DFT results

Mn2VS4 (space group P4122); r²SCAN+rVV10 (remark: the magnetic order is undecided); largest atomic moment 4.06 μB; magnetisation 0.54 T; size of the spin polarisation at Fermi level 100 %; lead of parallel spins over the best other order -4 meV per magnetic atom
MnFeCoGe (space group P42/mmc); revTPSS; largest atomic moment 2.62 μB; magnetisation 1.05 T; size of the spin polarisation at Fermi level 93 %; lead of parallel spins over the best other order 91 meV per magnetic atom; vs expt.: MnFeCoGe (quaternary Heusler, Y type, F-43m): saturation moment per atom 0.95 μB (quoted from earlier experiment)
Ti5Te4 (space group I4/m); r²SCAN; largest atomic moment 1.19 μB; magnetisation 0.00 T; size of the spin polarisation at Fermi level 0.00 %; lead of parallel spins over the best other order -52 meV per magnetic atom
CrF$_{4}$ (space group No. 15); r²SCAN+U+rVV10; largest atomic moment 1.55 μB; magnetisation 0.00 T; lead of parallel spins over the best other order -2.8 meV per magnetic atom
GdI$_{3}$ (space group No. 148); r²SCAN+rVV10; largest atomic moment 7.01 μB; magnetisation 0.00 T; lead of parallel spins over the best other order -1 meV per magnetic atom
Ga$_{4}$Ru$_{3}$Co (space group No. 229); r²SCAN; largest atomic moment 1.22 μB; magnetisation 0.00 T; size of the spin polarisation at Fermi level 0.00 %; lead of parallel spins over the best other order -97 meV per magnetic atom
NiTeO$_{4}$ (space group No. 14); r²SCAN; largest atomic moment 1.64 μB; magnetisation 0.00 T; lead of parallel spins over the best other order -31 meV per magnetic atom
TiYGe (space group No. 139); r²SCAN+rVV10; largest atomic moment 0.98 μB; magnetisation 0.34 T; size of the spin polarisation at Fermi level 40 %; lead of parallel spins over the best other order 21 meV per magnetic atom
C14 Mn$_{2}$Ti; r²SCAN; largest atomic moment 2.85 μB; magnetisation 0.00 T; size of the spin polarisation at Fermi level 0.00 %
ReCo2Ir (space group Cmcm); r²SCAN; largest atomic moment 1.36 μB; magnetisation 0.00 T; size of the spin polarisation at Fermi level 0.00 %; lead of parallel spins over the best other order -11 meV per magnetic atom
ScMn3Si (space group C2/m); r²SCAN; largest atomic moment 3.94 μB; magnetisation 0.00 T; size of the spin polarisation at Fermi level 15 %
Gd(OH)S (space group Pnma); r²SCAN; largest atomic moment 6.88 μB; magnetisation 0.00 T; lead of parallel spins over the best other order -2 meV per magnetic atom
Sn$_{4}$Ac$_{5}$ (space group No. 64); r²SCAN; largest atomic moment 0.09 μB; magnetisation 0.03 T; size of the spin polarisation at Fermi level 36 %
MgAg$_{4}$CaO$_{4}$ (space group No. 164); r²SCAN (remark: the magnetic order is undecided); largest atomic moment 0.25 μB; magnetisation 0.05 T; size of the spin polarisation at Fermi level 31 %; lead of parallel spins over the best other order 0.0 meV per magnetic atom
Ni$_{5}$Fe$_{2}$ (space group No. 15); r²SCAN; largest atomic moment 3.08 μB; magnetisation 1.46 T; size of the spin polarisation at Fermi level 67 %; lead of parallel spins over the best other order 46 meV per magnetic atom
AlGd$_{3}$O (space group No. 221); r²SCAN; largest atomic moment 7.02 μB; magnetisation 0.00 T; size of the spin polarisation at Fermi level 0.00 %; lead of parallel spins over the best other order -17 meV per magnetic atom
Pt$_{4}$Fe$_{3}$ (space group No. 146); r²SCAN; largest atomic moment 3.29 μB; magnetisation 1.29 T; size of the spin polarisation at Fermi level 59 %; lead of parallel spins over the best other order 67 meV per magnetic atom
Al15WO24 (space group R32); r²SCAN; largest atomic moment 0.78 μB; magnetisation 0.00 T; lead of parallel spins over the best other order -284 meV per magnetic atom
tetragonal CoBiO$_{3}$; r²SCAN+U; largest atomic moment 2.72 μB; magnetisation 0.00 T; lead of parallel spins over the best other order -142 meV per magnetic atom; vs expt.: ordered moment 3.24 μB (tetragonal, for Co)
TiNiYS$_{5}$ (space group No. 143); r²SCAN+rVV10 (remark: the magnetic order is undecided); largest atomic moment 1.17 μB; magnetisation 0.01 T; size of the spin polarisation at Fermi level 7 %; lead of parallel spins over the best other order 0.0 meV per magnetic atom
Mg3VO4 (space group Cmmm); r²SCAN; largest atomic moment 2.09 μB; magnetisation 0.00 T; lead of parallel spins over the best other order -321 meV per magnetic atom
Mg5Al7O16 (space group P2/m); r²SCAN+rVV10 (remark: the magnetic order is undecided); largest atomic moment 0.14 μB; magnetisation 0.04 T; size of the spin polarisation at Fermi level 99 %
AuFeZnSe$_{3}$ (space group No. 4); r²SCAN+rVV10; largest atomic moment 3.31 μB; magnetisation 0.01 T; size of the spin polarisation at Fermi level 24 %; lead of parallel spins over the best other order -215 meV per magnetic atom
Ti3B2 (space group P4/mbm); r²SCAN; largest atomic moment 0.87 μB; magnetisation 0.00 T; size of the spin polarisation at Fermi level 0.00 %; lead of parallel spins over the best other order -9 meV per magnetic atom